Simulation summary

Compound; Symmetry; System; lab value; Method; Remark; Result
Rh₂KAs₂; I4/mmm; -; -; r²SCAN, for the best-conducting or the mean polarisation; -; lowest plasmon resonance energy (max-conductivity or avg. polarization) 11.67 eV
Mg2NiRh4PtB2; P4/mbm; -; -; DFT-r2SCAN; -; net magnetization 0.16 μB per atom
AlCuTa₂; P4/mmm; -; -; EAM (force field); doubtful: it relaxed to a cell whose proportions differ from the given one's by over 8%; lowest optical-branch frequency at the BZ center (negative for an imaginary mode) 73.75 cm^-1
SrMg5Sb2As2; P-3m1; -; -; DFT-r2SCAN; -; "effective hole mass m_h* along the direction of smallest mass 0.83 m_e; m_h* along the heaviest direction 3.84 m_e; hole DOS mass 2.31 m_e; energy separation to the next band at the valence band maximum 0.00 eV; minimum splitting between the top two valence bands near the VBM 0.00 eV; absolute VBM offset between spin channels 0.00 eV"
potassium bromate; R3m; -; formation enthalpy = -360.2 kJ/mol (298 K); DFT-r2SCAN; -; formation enthalpy -0.67 eV/atom
PbFCl-type barium fluorobromide; -; -; band gap = 8.3 eV (excitation spectrum threshold); DD-r²SCANH with spin-orbit coupling; -; calculated band-gap energy 7.40 eV
Au₃Cu; Pm3̄m; on the lattice of LiAu3; -; DFT (LDA); -; compression modulus 183 GPa
hexagonal lithium phosphide; -; -; volume = 14.63 Å³/atom (167 K, diffraction); PET-OMat-S (machine-learned potential); -; mean atomic volume 14.6 Å³/atom
ZnCuBS₃; C222₁; -; -; an optimally tuned hybrid (PBE-based); -; "tuned short-range exact-exchange mixing parameter 26.5 %; position variance ⟨r²⟩ − ⟨r⟩² of the tuning Wannier function 0.63 Å²"
B11 AgTi; -; -; -; revPBE; doubtful; ⟨v_F⟩ 2.719 10⁵ m/s
Al₃Na₄BS₈; C2; -; -; r²SCAN+rVV10; -; calculated E_g (direct) 4.32 eV
SnPtSc; P6̄2m; -; -; DFT-r2SCAN; -; "crystallographic density D_x 10.17 g/cc; cohesive energy of the solid 5.39 eV/atom; electronic DOS g(E_F) 0.32 per eV per atom"
TiTaRuAl; P4mm; -; -; DFT-PBE; -; mean atomic volume 16.2 Å³/atom
Li₂Si₆O₁₃; P1̄; -; -; r²SCAN+rVV10; without LO-TO splitting; highest Γ-point phonon frequency 1207 cm^-1
YAgS2; P3121; no spin; -; DFT-r2SCAN; -; formation enthalpy -1.55 eV/atom
W₃TaSi₈; P4/mmm; substitutional molybdenum on the tungsten site (MoW) (site 2 of 2), 1 in 6; -; MACE-MPA-0 (machine-learned potential); -; substitution energy E_sub -0.29 eV